Computed values

Au₂S [Pn-3m, cubic]
functional: DFT (r2SCAN)
shortest Au–S distance: 2.29 Å

CaPd4Si3 [P4/mmm]
functional: DFT (r2SCAN)
hyperbolic window width: 0.00 eV
mean imaginary part of the interband dielectric function from 800 to 2500 nm: 42

beta-SnS [Cmcm]
functional: r2SCAN+rVV10
E_onset (α = 10 μm⁻¹): 1.445 eV
optical reflectance for 589 nm light: 49.18 %
refractive index at a wavelength of 589 nm: 5.117
imaginary refractive index (589 nm): 1.689
refractive index at a wavelength of 193 nm: 1.260
imaginary refractive index (193 nm): 2.116
experiment: SnS (orthorhombic): refractive index 3.6 (single crystal, infrared, extrapolated to zero wavelength, excluding lattice and free-carrier parts, infrared reflection)

Zr₂Ag [P4/nmm, tetragonal]
functional: DFT (r2SCAN)
L* (CIELAB colour): 78
a*: -2
b*: -2
CIELAB chroma: 3

Sc₁₁Si₁₀ [I4/mmm, tetragonal]
functional: DFT (r2SCAN)
⟨V_Bader⟩(Sc): 11.6 Å^3
⟨V_Bader⟩(Si): 25.9 Å^3

Rb2ReCl4F2 [C2/m]
functional: r2SCAN+rVV10
energy above the hull (EAH): 41 meV atom⁻¹
cohesive energy per atom: 3.87 eV per atom
D_calc: 4.22 g cm⁻³
formation energy with SOC: -2.006 eV per atom

AlBN₂ [P3m1, trigonal]
functional: HSEsol
calculated bandgap: 5.36 eV

CsLiSO₃·2H₂O [Cm, monoclinic]
functional: DFT (r2SCAN)
electron effective mass for density of states calculations: 2.2 mₑ
conduction-band effective DOS at room temperature: 8.3e+19 cm⁻³
energy separation to the next conduction band: 0.69 eV
hole effective mass m_h*: 4.9 mₑ
m*_DOS,h: 7.1 mₑ
effective density of states for holes at room temperature: 4.8e+20 cm⁻³

ZnAs₂ [I4₁22, tetragonal]
functional: hybrid DFT (HSE06)
calculated bandgap: 1.12 eV
experiment: ZnAs2 (monoclinic, P21/c): band gap 1.05 eV (exciton optical spectroscopy)

P4mm BaTiO3(110) on Fd-3m MgAl2O4(110)
functional: r2SCAN+rVV10 with HSE06 band edges
valence band offset E_v(film) − E_v(substrate): 0.51 eV
conduction band offset E_c(film) − E_c(substrate): -3.47 eV

BaAuAl₂Ge [I4mm, tetragonal], neutral point defect Va(Ba), supercell size: 25 atoms
functional: DFT (r2SCAN)
N(E) within ~0.4 eV of E_F: 0.333 states/eV per atom

Mo₂Ni₅Ir₂ [P-1, triclinic]
functional: DFT (r2SCAN)
real part of the dielectric constant at a wavelength of 633 nm: -1.2
ε_2 at 633 nm: 39

MnCr2Te6 [C2/m]
functional: r2SCAN+rVV10
⟨V_Bader⟩(Mn): 12.2 Å^3
⟨V_Bader⟩(Cr): 11.9 Å^3
⟨V_Bader⟩(Te): 33.3 Å^3

MgLu₃Y₂ [P4/mmm, tetragonal]
functional: hybrid DFT (HSE06)
minimum optical phonon frequency ω_min at the Γ point (imaginary modes negative): 49.29 cm^-1

MgMnSe₂ [P-4m2, tetragonal], at a pressure of 1.5 GPa
functional: TPSSh
net magnetic moment μ: 1.25 μB/atom

ZrO(NO₃)₂ [Pc, monoclinic]
functional: r2SCAN+rVV10
E_form: -1.24 eV per atom